orthorhombic Y2NiP [Amm2] by DFT-r2SCAN → σ_abs/V for a small spherical nanoparticle in water at λ = 400–700 nm 19 μm²/μm³, σ_abs/V for a small spherical nanoparticle in water at λ = 700–1350 nm 6.1 μm²/μm³
Cr2MoSiO6 [P1] by r²SCAN+U → effective mass mn* for electrons 14° away from [101] 2.4 m0, effective mass mn* for electrons 20° away from [1−1−1] 3.0 m0, effective electron mass at 22° to the b* axis 25 m0
TiCrRu6 [P4/mmm] by revTPSS (remark: doubtful: it includes the strain energy of another functional's geometry) → formation energy -0.03 eV atom⁻¹
MnRuAs4 [P2/m] by DFT-r2SCAN → average volume per atom 17.1 Å3/atom
cubic MgNiRhAl [F-43m] by DFT-r2SCAN → incompressibility 154 GPa
orthorhombic DyOsB4 [Pbam] by DFT-r2SCAN → unscreened Drude plasma frequency ħω_p 3.00 eV, minimum Drude plasma frequency over polarization directions 2.68 eV, first (lowest) plasmon energy 21.59 eV, solar absorptance of an opaque sample 55 %, visible transmittance T_vis at a film thickness of 10 nm 34 %, hyperbolic bandwidth 0.00 eV
HgZnTe2 [P-4m2] by strained cells' levels (r²SCAN, without spin-orbit coupling) → electron DP constant 6.5 eV
trigonal Cd5HgSe6 [P3m1] by DFT-HSE06 (remark: doubtful: it includes the strain energy of another functional's geometry) → formation energy -0.69 eV atom⁻¹
hexagonal LiYGa4 [P-6m2], (0001)-oriented surface, top layer a half layer of Li, then Ga by DFT-r2SCAN → direction-averaged surface stress (tensile positive) 0.9 N/m
monoclinic MgNbPd4 [C2/m] by DFT-r2SCAN → second-order elastic constant C46 -18.4 GPa
triclinic C12H10BiI3N2 [P-1] by r²SCAN+rVV10 → average volume per atom 14.9 Å3/atom
orthorhombic CoGaGe [Pnma] by PBEsol+DMFT → largest lasting magnetic moment of any d shell in the paramagnetic regime 0.123 μB, largest instantaneous d-shell moment m_inst 1.356 μB
monoclinic Nd2BeO4 [P2_1/c], temperature: 300 by DFT-r2SCAN → largest principal value of the r2SCAN BTE lattice thermal conductivity tensor at 300 K 4.22 W/(m K), r2SCAN-BTE orientationally averaged lattice thermal conductivity at 300 K in the isotopically pure limit 3.58 W/(m K), four-phonon contribution to the total scattering rate of heat-carrying phonons at 300 K (BTE, r2SCAN) 5.3 %, mean free path above which phonons carry half of the heat at 300 K (Boltzmann transport, r²SCAN) 36.2 nm, lattice thermal conductivity along the a axis at 300 K from the Boltzmann transport equation with r2SCAN 3.11 W/(m K), lattice thermal conductivity along the b axis at 300 K (BTE, r2SCAN) 4.22 W/(m K)
double perovskite NiMnIn2O6 by r²SCAN+U → Ni 3d electron count per atom (filled states) 8.2, band center ε_3d − E_VBM of occupied Ni states -2.82 eV, Mn 3d electron count per atom (filled states) 4.8, band center ε_3d − E_VBM of occupied Mn states -4.23 eV, In 5s electron count per atom (filled states) 0.6, band center ε_5s − E_VBM of occupied In states -5.40 eV
S4N2 [P42nm] by DFT-r2SCAN → incompressibility 8 GPa
tetragonal Sr2Pd3CuSn4 [P-4m2] by DFT-r2SCAN → unscreened Drude plasma frequency ħω_p 4.88 eV, minimum Drude plasma frequency over polarization directions 3.44 eV, first (lowest) plasmon energy 11.94 eV, plasmonic figure of merit −ε′/ε″ at 633 nm 1.1, solar absorptance of an opaque sample 34 %, visible transmittance T_vis at a film thickness of 10 nm 45 %
TlGa4Al3I16 [P1] by DFT-r2SCAN → formation energy -0.65 eV atom⁻¹
tetragonal Sr2Pd3GaAl4 [P-4m2] by DFT-r2SCAN → optical dielectric constant (real part, 633 nm) -14, imaginary part of the dielectric function at 633 nm 18
bowieite (Rh2S3) by DFT-r2SCAN → average volume per atom 15.8 Å3/atom [measured: volume = 15.54 Å³/atom (diffraction)]
rhombohedral Li6TiI8 [R-3m] by r²SCAN+U+rVV10 → average volume of lithium atoms by Bader partitioning 4.2 Å³, average volume of titanium atoms by Bader partitioning 13.9 Å³, average volume of iodine atoms by Bader partitioning 48.0 Å³
LiHoP4O12 [C2/c] by r²SCAN shifted to the HSE06 gap → index of refraction for b-polarized light (589 nm) 1.61, RI (589 nm, ⊥ bc plane) 1.61, c-axis refractive index at 589 nm 1.64
Ba2TaSe2S2 [I4/mmm] by r²SCAN+rVV10 → calculated band gap 0.00 eV
NiPd9Sn2 [P4/mmm] by DFT-r2SCAN → formation energy -0.30 eV atom⁻¹
PrYbSe3 [Cmcm], at 300 K by r²SCAN+rVV10 → lattice thermal conductivity along the a axis 3.4 W/(m K), lattice thermal conductivity κl in the b direction 1.5 W/(m K), κ_lat (c axis) 1.7 W/(m K)
tetragonal Co8Zn [I4/mmm] by the RPA on formation and cohesion (on r²SCAN's orbitals) → RPA atomization energy per atom 3.77 eV atom⁻¹
orthorhombic NaCo2F5 [Cmcm] by DFT-HSE06 → calculated band gap 5.05 eV
hexagonal CsRbNaBi [P6_3mc] by r²SCAN+rVV10 → electron effective mass in the ab plane 0.12 m0, me*[001] 0.18 m0
tetragonal Mg6InBi [P4/mmm] by DFT-r2SCAN → plasma frequency ωp 6.69 eV, rms Fermi velocity ⟨v_F²⟩^(1/2) 10.3 ×10⁵ m/s, product of resistivity and mean free path 11.8 ×10⁻¹⁶ Ω m², ħω_p,min 6.45 eV, ħω_p (max) 6.80 eV, ρ0λ along the best axis 11.4 ×10⁻¹⁶ Ω m²
BiCmO3 [C2/m] by DFT-r2SCAN → calculated Eg^dir 1.99 eV
hexagonal LiAsF6·3H2O [P6_3mc], hole-type charge carriers by r²SCAN+SOC → thermopower at 600 K for a doping level of 1e+18 cm⁻³ 755 μV/K, thermopower at 600 K for a doping level of 1e+19 cm⁻³ 556 μV/K, thermopower at 600 K for a doping level of 1e+20 cm⁻³ 358 μV/K, thermopower at 600 K for a doping level of 1e+21 cm⁻³ 160 μV/K
cubic B4As3P [P-43m] by DFT (LDA) → average volume per atom 12.8 Å3/atom
monoclinic TiV2MoO10 [P2_1] by r²SCAN+rVV10 → formation energy -2.56 eV atom⁻¹